Simulation summary

Compound, Space group, System, Theory, Remark, Result, observed
MgZn4Co6O16, Cm, -, r²SCAN+U, -, 3d-projected electron count per Zn site in the occupied bands 9.9; barycentre of the filled part of the Zn 3d band referenced to the valence band edge Ev -4.86 eV; 3d-projected electron count per Co site in the occupied bands 7.0; barycentre of the filled part of the Co 3d band referenced to the valence band edge Ev -3.16 eV; 2p-projected electron count per O site in the occupied bands 5.0; barycentre of the filled part of the O 2p band referenced to the valence band edge Ev -3.45 eV, -
Sc5Zn24, I-43m, -, r²SCAN, -, C_abs/V of a small sphere in water (400–700 nm) 12 μm²/μm³; C_abs/V of a small sphere in water (700–1350 nm) 3.9 μm²/μm³, -
SrLa2Te3, P-3m1, -, r²SCAN+rVV10, -, N(EF) including spin-orbit coupling 0.44 per eV per atom, -
Cs3Nb2AsSe11, Cc, on the r2SCAN+rVV10 structure, "G0W0@r²SCAN, plus r²SCAN's shift by spin-orbit coupling", -, computed Eg 2.38 eV, -
Zr4AuInC2, P-6m2, -, r²SCAN, -, reflectance at 450 nm 44 %; reflectance at 550 nm 44 %; reflectance at 633 nm 47 %; reflectance at 650 nm 47 %, -
V3Ru3Os2CuGe, R3m, -, r²SCAN, -, bulk modulus B0 280 GPa, -
Cs2TiF4Cl2, C2/m, -1.6% biaxial strain in the (001) plane, GGA-PBEsol, -, cell parameter a 11.07 angstrom; cell parameter along the b axis 6.743 angstrom; crystallographic density Dx 3.262 g/cm3; average nearest-neighbour interatomic distance 2.242 angstrom; shortest F–X distance (X in the first shell) 1.854 angstrom; largest F–ligand distance in the first coordination shell 1.854 angstrom, -
KTmZrSe4, Pnma, -, G0W0@r²SCAN, 4f levels left out, computed smallest vertical QP gap minus fundamental QP gap (G₀W₀ without e–h interaction) 0.00 eV, -
Tl5Cu14Se10, C2/m, -, r²SCAN, -, lightness in the CIE L*a*b* color space 67; a* 0.00; b* 1; chroma C* 1, -
KPr(SO4)2, P-1, -, r²SCAN, -, largest ωLO among the polar modes 1257 cm-1, -
YZr2Ga9, P4/mmm, "point defect v_Ga^{×} (site 3 of 4), 24-atom cell", r²SCAN, -, average displacement of first-nearest-neighbor atoms away from the defect site -0.071 angstrom; maximum change in position of a host atom 0.262 angstrom, -
Ag2SiSe3, Cmc21, -, r²SCAN, -, lowest q = 0 optical phonon frequency ν_opt (minus sign if imaginary) 20.32 cm-1, -
LiLaOS, P4/nmm, -, r²SCAN, -, formation enthalpy -2.73 eV atom⁻¹, -
clinoenstatite (magnesium metasilicate), -, at 300 K, r²SCAN, -, κph ∥ a 8.3 W/(m K); lattice thermal conductivity along [010] 7.8 W/(m K); κph ∥ c 11 W/(m K), "MgSiO3 (enstatite, Pbca): thermal conductivity = 4.5 W/(m K) (298 K, average of literature measurements, mostly 20-35 C)"
Li3AlSiO5, Pna21, -, r²SCAN, -, highest longitudinal piezoelectric constant e 1.06 C/m²; effective d33 along the optimum direction 8.3 pC/N; largest shear piezoelectric modulus d 10.2 pC/N; magnitude of the hydrostatic piezoelectric strain constant 1.2 pC/N; largest longitudinal piezoelectric voltage constant 117 mV m/N; max. coupling kt² 10.0 %, -
junction between Al0.0625Ga0.9375N and In0.125Al0.875N on GaN(0001), -, -, HSE06 with spin–orbit coupling, -, conduction band discontinuity ΔEc (positive if higher in In0.125Al0.875N) 0.569 eV; computed Eg(Al0.0625Ga0.9375N) 3.35 eV; computed Eg(In0.125Al0.875N) 4.34 eV, -
MnNi6Al, P4/mmm, -, r²SCAN, -, C_abs/V of a small sphere in water (400–700 nm) 13 μm²/μm³; C_abs/V of a small sphere in water (700–1350 nm) 4.8 μm²/μm³, -
Hf2ZnSi, P21/m, -, r²SCAN, -, Zn-site Vzz 3.07 ×10²¹ V/m²; EFG asymmetry parameter η at the Zn site 0.42; Zn quadrupolar coupling magnitude 9.05 MHz; highest Zn NQR frequency 2.63 MHz; Si-site Vzz 0.63 ×10²¹ V/m²; EFG asymmetry parameter η at the Si site 0.77, -
"amorphous Si0.203B0.456N0.342:H (21 at.% H, ρ = 2.786 g/cm³)", -, -, r²SCAN+rVV10, a learned potential made the glass; the glass is under strong stress; this method failed its lab check; its conductivities tend to be low, Allen-Feldman thermal conductivity at 300 K 1.28 W/(m K); thermal diffusivity α at 300 K 0.530 mm²/s, -
Ba2ZnSbN, P21/m, -, r²SCAN with spin–orbit coupling, "The undoped crystal's own electrons and holes change the coefficient by 10 μV/K or more up to 10¹⁸ per cm³ at 600 K and up to 10¹⁹ at 900 K, and the second set's often at heavier doping and lower temperature too. Those values hang on the gap, and on giving electrons and holes the same relaxation time. r2SCAN usually makes a gap too narrow. HSE06 gives these bands a gap of 0.96 eV", undoped electrical conductivity over relaxation time along the third principal axis at 300 K 6.4e-06 ×10¹⁸ per Ω m s; undoped electrical conductivity over relaxation time along the third principal axis at 600 K 0.0067 ×10¹⁸ per Ω m s; undoped electrical conductivity over relaxation time along the third principal axis at 900 K 0.077 ×10¹⁸ per Ω m s, -
BaZr4O9, Pmmn, -, r²SCAN, doubtful, electron effective mass 2.89 m0, -
HfNb2MoO6, R3, on the lattice of HfV2MoO6, GGA-PBEsol, "doubtful: the cells may be in different spin or electronic states, so their differences needn't come from the stated change", mean density of states in a window of roughly ±0.2 eV centred on EF 0.652 states/eV per atom, -
SrLa3Al8, P3m1, -, r²SCAN, -, V/N 22.7 Å3/atom, -
Y6MgPd2, Immm, -, r²SCAN, -, ρλ along the worst axis 48.5 ×10⁻¹⁶ Ω m²; transport spin polarization -6 %, -
metaarsenic acid, P-1, -, r²SCAN+rVV10, -, magnetic moment per atom 0.00 Bohr magnetons per atom, -
Cu3VO6, Cmc21, -, r²SCAN, -, vibrational Helmholtz energy A_vib at 50 K 68 meV atom⁻¹; vibrational Helmholtz energy A_vib at 100 K 66 meV atom⁻¹; vibrational Helmholtz energy A_vib at 200 K 56 meV atom⁻¹; vibrational Helmholtz energy A_vib at 298 K 38 meV atom⁻¹; vibrational Helmholtz energy A_vib at 600 K -53 meV atom⁻¹; vibrational Helmholtz energy A_vib at 1000 K -228 meV atom⁻¹, -
Sc2Ni3Zn, P63/mmc, -, r²SCAN, -, 3d-projected electron count per Sc site in the occupied bands 2.0; Sc 3d-band center vs. EF (occupied states) -2.19 eV; 3d-projected electron count per Ni site in the occupied bands 8.9; Ni 3d-band center vs. EF (occupied states) -2.09 eV; 3d-projected electron count per Zn site in the occupied bands 9.9; Zn 3d-band center vs. EF (occupied states) -7.44 eV, -
Ba3MnSb2O9, P-3m1, at 600 K, r²SCAN+U, -, percentage ratio of third-order to harmonic forces under classical thermal sampling 23; percent 4-phonon contribution to τ⁻¹ of heat-carrying phonons 13; coherences' conductivity κC as a percentage of total lattice thermal conductivity 22, -
Na8Au3, R-3m, -, r²SCAN+rVV10, -, "mean imaginary relative permittivity ε″ due to interband transitions in the 800–2500 nm range 31.5; volume-normalized absorption cross-section of a small spherical particle in water, averaged over λ = 700–1350 nm 4.3 μm² per μm³; volume-normalized absorption cross-section of a small spherical particle in water, averaged over λ = 400–700 nm 59.0 μm² per μm³", -
Ca2MgTe2S, Immm, -, HSE, -, computed Eg 2.75 eV, -
lithium zinc thiophosphate, I-4, -, r²SCAN, -, V/N 20.1 Å3/atom, volume = 20.96 Å³/atom (diffraction)
Cm2O2(CN2), P-3m1, -, r²SCAN, -, energy above the convex hull 0.0 meV atom⁻¹; cohesive energy (E_coh) 6.53 eV atom⁻¹; crystallographic density Dx 8.79 g/cm3; net magnetisation 0.00 μB per formula unit; DFT+SOC formation energy -2.160 eV atom⁻¹, -